Simulation summary

According to HSE06@PBE, B2Te3 (R-3c, #167) has a calculated smallest direct gap of 0.970 eV.
According to DFT (PBEsol), Ge incorporated on the Si sublattice in Cr3Si (Pm-3n, #223) (1 in 8) has an energy of substitution of 0.91 eV.
According to r2SCAN meta-GGA, Pt2PaTh (P21/c, #14) has a formation energy per atom of -1.11 eV atom⁻¹.
At the r2SCAN meta-GGA level, TaV2Re3 (P4/mmm) (no spin) shows a formation energy per atom of -0.42 eV atom⁻¹.
According to DFT-LDA, D022-Ga3Ti has a near-Fermi-level density of states (DOS, window half-width ≈ 0.2 eV) of 0.361 states/eV per atom and a Fermi velocity averaged over the Fermi surface of 5.487 10⁵ m/s.
According to r2SCAN+U, Co3Na2Sb2O7 (P3, #143) has a cell volume per atom of 15.3 Å³/atom.
At the DFT (PBE) level, a freestanding sheet of BiSbSeTe2 shows an ionization potential of 5.20 eV.
According to r2SCAN meta-GGA, a neutral O vacancy defect in TaO5As (P4/n, #85) has a change in net magnetic moment per vacancy of 0.00 Bohr magnetons.
At the r2SCAN meta-GGA level, half-Heusler CdLiP shows a high-frequency dielectric constant of 9.22, a lowest optic-mode frequency ω_opt,min of 207 cm^-1, a highest Γ-point phonon frequency including LO–TO splitting of 352 cm^-1 and a Li vibrational wavenumber (in phase with its own images) of 289 cm^-1.
At the r2SCAN+rVV10 level, ScC2O3 (P-1, #2) shows a decomposition energy (negative if stable) of 270 meV per atom.
At the DFT (PBEsol) level, CdTe (+1% biaxial strain in the (001) plane) shows a softest optical mode frequency at q = 0 (negative if unstable) of 138.9 cm^-1.
At the WC level, CuMo (P4/mmm, #123) shows a near-Fermi-level density of states (DOS, window half-width ≈ 0.2 eV) of 0.686 states/eV per atom, a Fermi velocity averaged over the Fermi surface of 5.778 10⁵ m/s, a polarization-averaged intraband plasma energy of 7.632 eV, an in-plane Drude plasma frequency of 8.742 eV, a ħω_p,c of 4.679 eV and a ρ0λ averaged over transport directions of 5.943 10⁻¹⁶ Ω m².
As measured, AlSrSiH (P3m1) has an optical gap of 0.63 eV (at an unstated temperature, by optical absorption). According to GW (G0W0@PBE), AlSrSiH (P3m1, #156) has a calculated electronic band gap of 0.97 eV.
According to DFT-LDA, In2ScNa3S6 (C2/m, #12) (remark: doubtful) has a hole eff. mass (directional harmonic avg.) of 1.061 m_e.
According to r2SCAN meta-GGA, Al4P3As (Pmm2) has a softest optical mode frequency at q = 0 (negative if unstable) of 107.4 cm^-1.
At the PET-OMAD-S (machine-learned potential) level, PtAl (I41/amd) shows a cell volume per atom of 14.3 Å³/atom.
At the VASP (PBEsol) level, Mg-doped GaSe (10^19.9 cm⁻³) grown at 900 °C with an anion share of 1 shows a log10 hole carrier concentration (cm-3) of 19.31 and a log10 of the compensating charge density in cm⁻³ of 19.58.
According to DFT (PBEsol), Al2ScN3 (I-4m2, #119) (-1.5% uniaxial strain along [110]) has a B0 of 181 GPa.
According to r2SCAN+U, IrNiO3 (P-1, #2) has a cell volume per atom of 10.4 Å³/atom.
At the the Bethe-Salpeter equation (on r2SCAN's bands) level, ScAgCs2Cl6 (Fm-3m, #225) (gap: HSE06) shows a BSE binding energy of the lowest singlet exciton of 0.991 eV, an energy of the first bright exciton relative to the lowest singlet exciton of 40 meV, a first bright exciton's total oscillator strength of 0.71 per nm³, a first bright exciton's oscillator strength in its most strongly absorbed polarisation of 0.7 per nm³ and a singlet–triplet exchange splitting of the lowest exciton of 210.3 meV.
According to CHGNet 0.3.0 (machine-learned potential), a freestanding sheet of Pd2TeSe3 (P21, #4) (1 layer) (remark: doubtful: it includes the strain energy of another functional's geometry) has a cleavage energy Ecl of 0.24 J m⁻².
According to r2SCAN meta-GGA, NbMo (Pm-3m) (remark: without LO-TO splitting) has an ω_max(Γ) of 255 cm^-1.
At the DFT-LDA level, the (11-20) surface of NaNbO3 (R3c) (8.2 Å film) shows a surface ionization potential of 7.22 eV.
At the r2SCAN+D3(BJ) level, a sheet of Cu2SO4 (Fddd) (3 layers) shows a conduction band minimum below the vacuum level of 3.37 eV.
According to r2SCAN meta-GGA, PtCu3O4 (P2/c, #13) has a maximum altermagnetic splitting ΔE_max of 0.27 eV, an average AM spin splitting of 0.052 eV and an energy gain of the most stable altermagnetic configuration over the lowest non-altermagnetic one of 0.9 meV per magnetic atom.
Measurements on BN (hexagonal (layered), P63/mmc) find a smallest direct gap of 6.42 eV (film, 300 K, photocurrent excitation spectroscopy). At the WC level, BN (F-43m) (+1% biaxial strain in the (111) plane, other dimensions held) shows a calculated smallest direct gap of 8.617 eV.
Experimentally, CoNb4Si (P4/mcc) has a superconducting temperature of 6 K. At the isotropic Eliashberg theory in r2SCAN level, CoNb4Si (P4/mcc, #124) shows a Tc (isotropic Migdal–Eliashberg) of 6.3 K.
According to PET-OMAD-S (machine-learned potential), cubic BaCl2 (remark: without LO-TO splitting) has an ω_max(Γ) of 158 cm^-1.
At the r2SCAN meta-GGA level, Rh3Ru3Na2B4 (P6/mmm, #191) shows a formation energy per atom of -0.20 eV atom⁻¹.
At the DFT (PBE) level, Al8W2Nb (C2/m, #12) shows a magnetic moment per atom of 0.00 μ_B/atom.
Experiment gives BeCO3 (phase not stated) a formation enthalpy of -2.1248 eV/atom (298.15 K). At the r2SCAN meta-GGA level, BeCO3 (Cmc21, #36) shows a formation energy per atom of -1.87 eV atom⁻¹.
At the r2SCAN meta-GGA level, MgPt(CN)2 (R-3m) shows a calculated density of 6.21 g/cc, a decomposition energy (negative if stable) of 251 meV per atom, a cohesive energy of 5.62 eV atom⁻¹ and a DOS at EF of 0.09 per eV per atom.